| compound | symmetry | case | theory | result | experimental value |
|---|---|---|---|---|---|
| Al₅AsInSb₅ | P3m1, trigonal | - | HISS | lowest q = 0 optical phonon frequency ν_opt (minus sign if imaginary) 34.40 1/cm | - |
| SbSO | I4/mmm | +2% uniaxial strain along [110], other dimensions held | r²SCAN | lowest q = 0 optical phonon frequency ν_opt (minus sign if imaginary) -133.1 1/cm | - |
| CuAu-ordered copper aluminium diselenide | P-4m2, tetragonal | - | PET-MAD-S 1.6+D3(BJ) (machine-learned potential) | lowest q = 0 optical phonon frequency ν_opt (minus sign if imaginary) 72.63 1/cm | - |
| CaGeInRh₃ | P-6m2, hexagonal | - | HSE06 | lowest q = 0 optical phonon frequency ν_opt (minus sign if imaginary) -32.69 1/cm | - |
| HfZr2 | P6/mmm | -1% biaxial strain in the (0001) plane | PBEsol | lowest q = 0 optical phonon frequency ν_opt (minus sign if imaginary) 84.11 1/cm | - |
| AlAs₆B₂GaIn₂ | P1, triclinic | on the lattice of In2AlGaB2P6 | r²SCAN | lowest q = 0 optical phonon frequency ν_opt (minus sign if imaginary) 48.55 1/cm | - |
| Nb4Mn | I4/m | - | HSE06 | lowest q = 0 optical phonon frequency ν_opt (minus sign if imaginary) 150.5 1/cm | - |
| Al₃AsGaN₃ | Cm, monoclinic | - | PBEsol | lowest q = 0 optical phonon frequency ν_opt (minus sign if imaginary) 100.2 1/cm | - |
| AuPdZn₁₀ | C2/m, monoclinic | - | HSE06 | lowest q = 0 optical phonon frequency ν_opt (minus sign if imaginary) 51.37 1/cm | - |
| HfTiNbAu | P4mm | - | SOGGA11 | lowest q = 0 optical phonon frequency ν_opt (minus sign if imaginary) 91.43 1/cm | - |
| Cd₂RuSc₂ | I4/mmm, tetragonal | - | PET-OMat-S (machine-learned potential) | lowest q = 0 optical phonon frequency ν_opt (minus sign if imaginary) 66.89 1/cm | - |
| KTlI2 | R3m | +3% uniaxial strain along [11-20] | r²SCAN | lowest q = 0 optical phonon frequency ν_opt (minus sign if imaginary) 38.42 1/cm; direction-averaged optical dielectric constant 3.645; long-wavelength refractive index n∞ averaged over polarisation directions 1.909 | - |
| Mg₂Si (dimagnesium silicide) | Fm-3m, cubic | - | PET-MAD-S 1.6 (machine-learned potential) | lowest q = 0 optical phonon frequency ν_opt (minus sign if imaginary) 270.4 1/cm | - |
| CaYZn | I4mm | - | PBEsol | lowest q = 0 optical phonon frequency ν_opt (minus sign if imaginary) 122.2 1/cm; phonon-limited basal-plane resistivity at room temperature 79.76 μΩ-cm; phonon-limited resistivity along the c axis at room temperature 112.0 μΩ-cm; electron-phonon coupling strength λ 0.495; electron mean free path λ (300 K) 2.540 nm | - |
| C₇H₁₀O₅ | P2₁, monoclinic | - | rVV10 | lowest q = 0 optical phonon frequency ν_opt (minus sign if imaginary) 49.18 1/cm | - |
| AsHfNbP | P-6m2, hexagonal | - | PBEsol | lowest q = 0 optical phonon frequency ν_opt (minus sign if imaginary) 88.53 1/cm | - |
| CGe₇ | Amm2, orthorhombic | -1.6% biaxial strain in the (001) plane | r²SCAN | lowest q = 0 optical phonon frequency ν_opt (minus sign if imaginary) 58.86 1/cm | - |
| CdMn₄Nb | F-43m, cubic | on the lattice of NbMn4In | PBEsol | lowest q = 0 optical phonon frequency ν_opt (minus sign if imaginary) 121.2 1/cm | - |
| La₂O₆PbSn | R-3, rhombohedral | - | PET-OMAD-S (machine-learned potential) | lowest q = 0 optical phonon frequency ν_opt (minus sign if imaginary) 55.32 1/cm | - |
| 15R-zinc(II) sulfide | - | +1.6% biaxial strain in the (0001) plane | r²SCAN | lowest q = 0 optical phonon frequency ν_opt (minus sign if imaginary) 50.05 1/cm; direction-averaged optical dielectric constant 5.388; long-wavelength refractive index n∞ averaged over polarisation directions 2.321; extraordinary minus ordinary refractive index -0.004 | unstrained ZnS (F-43m): electronic permittivity 5.13; unstrained ZnS (phase not stated): refractive index 2.35 (visible to near-IR); unstrained ZnS (wurtzite, P63mc): size of the birefringence 0.004 (single crystal, at 1400 nm) |
| L12 NbRh₃ | - | - | PBEsol | lowest q = 0 optical phonon frequency ν_opt (minus sign if imaginary) 155.0 1/cm | - |
| Ba₄BrCl₃Se₂ | Cm, monoclinic | on the lattice of Sr4Se2BrCl3 | PBEsol | lowest q = 0 optical phonon frequency ν_opt (minus sign if imaginary) 32.51 1/cm; direction-averaged optical dielectric constant 4.272; long-wavelength refractive index n∞ averaged over polarisation directions 2.067 | - |
| HfPd₂Zr | Pmmm, orthorhombic | - | HISS | lowest q = 0 optical phonon frequency ν_opt (minus sign if imaginary) 78.13 1/cm | - |
| HgS₄Zn₃ | Amm2, orthorhombic | - | r²SCAN | lowest q = 0 optical phonon frequency ν_opt (minus sign if imaginary) 29.24 1/cm; Tr(κL)/3 at room temperature 3.372 W m⁻¹ K⁻¹; lattice thermal conductivity (κxx + κyy + κzz)/3 at room temperature with one isotope per element 3.462 W m⁻¹ K⁻¹ | - |